DFT results

| compound | symmetry | system | functional | atomic volume [Å^3/atom] | experiment |
|---|---|---|---|---|---|
| Cd$_{5}$Zr$_{2}$S$_{4}$Cl$_{10}$ | P$\bar{3}$m1 | - | HSE06+D3 | 23.5 | - |
| actinium(III) chloride | P6$_{3}$/m | - | r2SCAN+rVV10 | 28.6 | volume 28.74 Å³/atom (diffraction) |
| 4H-germanium | - | -3% biaxial strain in the (0001) plane | GFN1-xTB (tight binding) | 23.4 | unstrained Ge (Fd-3m): volume 22.64 Å³/atom (298 K, diffraction) |
| AlSCl | Pnma | - | r2SCAN+rVV10 | 24.2 | - |
| potassium hexachloromolybdate(IV) | Fm$\bar{3}$m | - | r2SCAN+U | 27.0 | volume 26.55 Å³/atom (diffraction) |
| Cr | Im-3m | at 8 GPa | r2SCAN meta-GGA | 10.9 | Cr (Im-3m) at ambient pressure: volume 11.99 Å³/atom (diffraction) |
| SrB$_{6}$O$_{4}$N$_{4}$ | C2 | - | r2SCAN meta-GGA | 10.6 | - |
| cadmium monoxide | Fm$\bar{3}$m | -0.75% biaxial strain in the (111) plane | DFT (PBEsol) | 12.8 | unstrained CdO (Fm-3m): volume 12.95 Å³/atom (diffraction) |
| Pb$_{5}$ZnS$_{5}$Se | P2 | - | DFT-LDA | 24.5 | - |
| CaHgO$_{2}$ | R$\bar{3}$m | - | r2SCAN meta-GGA | 17.2 | - |
| Tl$_{3}$CrBrCl$_{4}$ | C2 | - | r2SCAN+U+rVV10 | 27.9 | - |
| NaBa$_{2}$TcH$_{6}$ | Fm$\bar{3}$m | - | r2SCAN meta-GGA | 13.6 | - |
| dichromium pentoxide | C2/m | - | r2SCAN+U | 13.2 | - |
| TiNb$_{2}$ | P$\bar{3}$m1 | - | DFT (PBEsol) | 17.1 | - |
| K$_{2}$HgF$_{2}$ | I4/mmm | - | r2SCAN+rVV10 | 22.6 | - |
| rocksalt strontium monoxide | Fm$\bar{3}$m | - | PET-MAD-S 1.6+D3(BJ) (machine-learned potential) | 17.0 | volume 17.19 Å³/atom (298 K, diffraction) |